Task: estimate the r2SCAN+SOC result for SrSc2FeO6 (R-3).
Answer: largest on-site spin moment 1.861 Bohr magnetons and maximum on-site orbital magnetic moment (absolute value) 0.004 Bohr magnetons

Task: estimate the r²SCAN result for Pb₂NiAsO₆ (I4/mmm).
Answer: largest on-site spin moment 1.770 Bohr magnetons

Q: What does TASK give for MnPt2Se6 (C2/m) (spins ferromagnetic)?
A: The largest on-site spin moment is 3.728 Bohr magnetons.

Q: What does r²SCAN give for the K₂AgVCl₆(10-10) surface (P-3m1) (t_film = 5.9 Å)?
A: The largest on-site spin moment is 1.844 Bohr magnetons.

Q: What does HSE06 give for cubic Cs₂NaFeCl₆ (+2.25% [001]/[110] shear strain)?
A: The largest on-site spin moment is 4.197 Bohr magnetons, the elastic strain energy is 0.532 meV atom⁻¹ and the shear stress τ is 0.266 GPa.
Experimentally, unstrained Cs2NaFeCl6 (Fm-3m) has an ordered moment of 3.4 μB (for Fe, 1.5 K, neutron powder diffraction).

Task: estimate the r²SCAN result for Ba₂HfMnO₆ (Fm-3m) (remark: not the ground state).
Answer: largest on-site spin moment 2.636 Bohr magnetons

Task: estimate the AM05 result for SrCu3Ge4O12 (Im-3).
Answer: largest on-site spin moment 0.570 Bohr magnetons

Task: estimate the rVV10+SOC result for CrTe₂ (Cmcm).
Answer: largest on-site spin moment 2.237 Bohr magnetons and maximum on-site orbital magnetic moment (absolute value) 0.032 Bohr magnetons

Task: estimate the r2SCAN0 result for wolframite-type MnMoO4 (P2/c) (remark: not the ground state).
Answer: largest on-site spin moment 4.547 Bohr magnetons

Task: estimate the HSE06 result for FeIn₂SnO₆ (R-3) ((10-10)-layered antiferromagnetic order).
Answer: largest on-site spin moment 3.544 Bohr magnetons

Task: estimate the PBEsol0 result for RuAgF₆ (R-3) (ε = +2.4% along [0001], all other strain components zero).
Answer: largest on-site spin moment 2.256 Bohr magnetons

Q: What does PBEsol give for K₂FeGeTe₄ (I-42m) (ε = +1% along [001], all other strain components zero)?
A: The largest on-site spin moment is 3.244 Bohr magnetons, the elastic strain energy is 0.558 meV atom⁻¹ and the uniaxial stress (+ tensile, − compressive) is 0.574 GPa.

Q: What does r2SCANh give for Fr2MoAgI6 (Fm-3m)?
A: The largest on-site spin moment is 2.598 Bohr magnetons.